{"compound": "Ba2GeAl", "space_group": "R3m", "method": "HSE06 hybrid DFT", "atomic volume [Å³/atom]": 39.3}
{"compound": "calcium lanthanum ruthenium silicide CaLaRu2Si4", "space_group": "#6", "method": "r2SCAN meta-GGA", "stiffness matrix element C11 [GPa]": 225, "stiffness matrix element C12 [GPa]": 89.6, "stiffness matrix element C13 [GPa]": 68.5, "stiffness matrix element C22 [GPa]": 174, "stiffness matrix element C23 [GPa]": 80.5, "stiffness matrix element C33 [GPa]": 210}
{"compound": "sodium strontium cadmium fluoride NaSrCdF6", "space_group": "#149", "method": "r2SCAN meta-GGA", "atomic volume [Å³/atom]": 16.1}
{"compound": "C6H4Br2O2S", "space_group": "#9", "method": "HSE06 hybrid DFT", "calculated E_gap [eV]": 3.99}
{"compound": "intermetallic ZrPd2Zn3", "space_group": "#99", "method": "r2SCAN meta-GGA", "perceptual lightness L*": 78, "CIELAB red-green coordinate a*": 3, "b* coordinate in CIELAB colour space": 9, "chroma in the CIE L*a*b* colour space": 10}
{"compound": "BaCaZnP2", "space_group": "Cmc21", "method": "r2SCAN+rVV10", "compression modulus [GPa]": 54}
{"compound": "ZnCdSeTe", "space_group": "#160", "method": "GLLB-SC", "calculated minimum direct band gap [eV]": 1.380}
{"compound": "Sr5Ca3Mn3Ti5O24", "space_group": "P1", "method": "HSE06 hybrid DFT", "calculated E_gap [eV]": 2.26}
{"compound": "NbWNi14", "space_group": "P4/mmm", "method": "r2SCAN meta-GGA", "Nb 4d partial density of states at the Fermi level per eV per Nb atom": 0.28, "W 5d partial density of states at the Fermi level per eV per W atom": 0.44, "Ni 3d partial density of states at the Fermi level per eV per Ni atom": 0.97}
{"compound": "hafnium tin carbide MAX phase", "method": "r2SCAN+rVV10", "modulus of rigidity [GPa]": 96, "tensile modulus [GPa]": 238, "lab value": "Young's modulus = 237 GPa (211 MAX phase)"}
{"compound": "RbSH·H2O", "space_group": "Cmc21", "method": "r2SCAN+rVV10", "NN O–H separation [Å]": 0.99, "NN H–S separation [Å]": 1.34, "NN Rb–O separation [Å]": 3.01}
{"compound": "SrAl2O4 (strontium aluminate)", "space_group": "#4", "method": "r2SCAN meta-GGA", "unit-cell parameter b [Å]": 8.809, "c-axis length [Å]": 8.447, "∠(a, c) [degrees]": 93.52, "lab value": "a = 8.444, b = 8.822, c = 5.16 Å (298 K, powder diffraction, on the paper's own axes)"}
{"compound": "double perovskite TaScBa2O6", "space_group": "#225", "system": "oxygen vacancy", "method": "r2SCAN with HSE06 band edges", "remark": "further charges may be stable", "ZPL (h⁺ capture at q = +1) [eV]": 3.24, "average phonon energy ⟨ħω⟩ for hole trapping at a defect of charge +1 [meV]": 57, "peak photon energy emitted if hole capture by the +1 charge state is radiative [eV]": 2.37}
{"compound": "C3H5N3S", "space_group": "P21/c", "method": "r2SCAN+rVV10 shifted to the HSE06 gap", "n∞": 1.76, "optical permittivity ε_opt": 3.11, "refractive index at 589 nm": 1.81, "double refraction at long wavelengths": 0.268, "double refraction for 589 nm light": 0.286, "Abbe coefficient": 25}
{"compound": "lanthanum zirconium sulfide LaZrS3", "space_group": "#62", "method": "r2SCAN meta-GGA", "La 5d partial density of states at the Fermi level per eV per La atom": 0.17, "La 4f partial density of states at the Fermi level per eV per La atom": 0.12, "Zr 4d partial density of states at the Fermi level per eV per Zr atom": 0.90, "S 3p partial density of states at the Fermi level per eV per S atom": 0.063}
{"compound": "Na4OBrI", "space_group": "#107", "method": "TPSS", "calculated minimum direct band gap [eV]": 2.465}
{"compound": "intermetallic MnAu3Mg", "space_group": "#11", "method": "PBEsol+DMFT", "max. long-lived d moment (PM state) [μ_B]": 3.778, "instantaneous d-shell moment (maximum over sites) [μ_B]": 3.868}
{"compound": "Y4Au3Al", "space_group": "Pmm2", "method": "HISS", "D(E) averaged from about 0.4 eV below to about 0.4 eV above EF [states/eV per atom]": 0.628}
{"compound": "BeCN2", "space_group": "#119", "method": "r2SCAN meta-GGA", "atomic volume [Å³/atom]": 9.4}
{"compound": "lithium thallium fluoride Li3TlF6", "space_group": "#146", "system": "gap: G0W0", "method": "the Bethe-Salpeter equation (on r2SCAN's bands)", "lowest singlet exciton binding energy from the Bethe–Salpeter equation [eV]": 1.462, "splitting between the lowest singlet and the lowest bright exciton [meV]": 0.000, "offset above S1 of the lowest singlet exciton that is not optically dark [meV]": 0.000, "first bright exciton's total oscillator strength [per nm³]": 0.25, "oscillator strength f of the lowest-energy bright exciton, maximized over light polarization [per nm³]": 0.4, "E(S1) − E(T1) [meV]": 1046.0}
{"compound": "clinopyroxene calcium magnesium metasilicate", "system": "nitrogen at the oxygen position, 8f site at (0.15, 0.02, 0.0)", "method": "r2SCAN with HSE06 band edges", "zero-phonon line energy E_ZPL for capture of an electron by the defect with charge 0 [eV]": 4.79, "relaxation energy for electron capture in charge state 0 [eV]": 1.47, "average vibrational quantum for electron capture by a centre of charge 0 [meV]": 79, "lower bound on the electron–phonon coupling strength (Huang–Rhys S) for electron capture at defect charge 0": 18.6, "photoluminescence peak energy for radiative recombination of a conduction-band electron with the defect in charge state 0 [eV]": 3.32}
{"compound": "zirconium platinum silicide ZrPtSi", "space_group": "#62", "system": "p-type conduction", "method": "HSE06 + spin-orbit coupling", "600 K Seebeck coefficient when doped to 1e+18 carriers per cubic centimeter [uV/K]": -18, "600 K Seebeck coefficient when doped to 1e+19 carriers per cubic centimeter [uV/K]": -17, "600 K Seebeck coefficient when doped to 1e+20 carriers per cubic centimeter [uV/K]": -1, "600 K Seebeck coefficient when doped to 1e+21 carriers per cubic centimeter [uV/K]": 66}
{"compound": "lithium boride LiB15", "space_group": "#74", "method": "HSE06 hybrid DFT", "calculated E_gap [eV]": 0.19}
{"compound": "intermetallic La4YIn5", "space_group": "#123", "method": "r2SCAN meta-GGA", "ΔEf [eV/atom]": -0.64}